First-principles data

compound, space group, system, method, remark, result, experiment
NaAcSeTe, R3m, -, DFT (r2SCAN), -, lowest zone-center optical phonon frequency (negative if imaginary) 82.41 cm-1; average ε∞ 5.448; isotropically averaged refractive index n(λ → ∞) 2.334; Δn (ne − no) -0.215, -
ScCu4Au, F-43m, -, DFT (r2SCAN), -, number of 3d electrons per scandium atom in filled states 2.0; centroid of the occupied Sc 3d PDOS (EF = 0) -2.44 eV; number of 3d electrons per copper atom in filled states 9.8; centroid of the occupied Cu 3d PDOS (EF = 0) -3.08 eV; number of 5d electrons per gold atom in filled states 9.7; centroid of the occupied Au 5d PDOS (EF = 0) -4.94 eV, -
FeCo, Fd-3m, -, r2SCAN+DMFT at 600 K with a fixed double counting, -, "magnetic-ion character at the poorer band edge in DMFT, set to 0 if gapless or if a wide band determines the gap 0.00 %; average long-lived magnetic moment of the Fe atoms from DMFT 1.96 μ_B", -
Ti3RhP2, P-4m2, -, DFT (r2SCAN), -, average Bader volume of Ti 10.0 Å³; average Bader volume of Rh 16.9 Å³; average Bader volume of P 19.6 Å³, -
Cr(110) on Pb-ended PbTiO3(100) (tetragonal perovskite structure), -, -, r2SCAN+rVV10, the interface didn't stay intact, interface distance d_int 1.24 Å, -
CaCrBr5Cl, P1, -, r2SCANh, -, largest atomic spin magnetic moment 2.857 μ_B, -
HfGa2-type TiAl2, -, -, EAM (force field), -, average volume per atom 16.6 Å³ per atom, TiAl2 (Cmmm): volume 16.09 Å³/atom (diffraction)
UCoP2, P4/nmm, -, DFT (r2SCAN), -, principal EFG component Vzz at the Co site -0.75 ×10²¹ V/m²; asymmetry parameter η of the Co EFG tensor 0.00; absolute value of the nuclear quadrupole coupling constant of cobalt 7.59 MHz; highest zero-field quadrupole resonance frequency of the Co nuclei 1.63 MHz, -
anatase TiO2, I41/amd, Mg on Ti's site next to Mg on Ti's site, DFT (r2SCAN), -, metastable triple acceptor level (-2/-3) above Ev 0.78 eV; metastable transition level (-3/-4) above Ev 0.49 eV, -
PrAg8Al4, I4/mmm, (111) slab, DFT (r2SCAN), -, surface energy 1.14 J/m2, -
Y4SiSe3, I4/mmm, -, DFT-PBEsol, -, density of states N(E) averaged over approximately EF ± 0.2 eV 0.339 states/eV per atom; Voigt–Reuss–Hill shear modulus 49.78 GPa; Young's modulus (Voigt–Reuss–Hill average) 124.2 GPa; C11 209.6 GPa; C12 21.73 GPa; C13 21.13 GPa, -
Rh3Pt2Ni, C2/m, -, DFT (r2SCAN), -, average volume per atom 13.9 Å³ per atom, -
La2Al2SiGeO10, C2, -, RS-DDH, -, calculated electronic band gap 6.87 eV, -
NaSn, R-3m, -, DFT (r2SCAN), -, average volume per atom 29.9 Å³ per atom, "NaSn (I41/acd): volume 29.85 Å³/atom (295 K, diffraction)"
MnCuP, Pnma, -, DFT (r2SCAN), -, principal EFG component Vzz at the Mn site -1.54 ×10²¹ V/m²; asymmetry parameter η of the Mn EFG tensor 0.28; absolute value of the nuclear quadrupole coupling constant of manganese 12.3 MHz; highest zero-field quadrupole resonance frequency of the Mn nuclei 3.64 MHz; principal EFG component Vzz at the Cu site -0.75 ×10²¹ V/m²; asymmetry parameter η of the Cu EFG tensor 0.11, -
Pb2SnTiO6, R3m, -, DFT (r2SCAN), -, formation enthalpy -2.09 eV per atom, -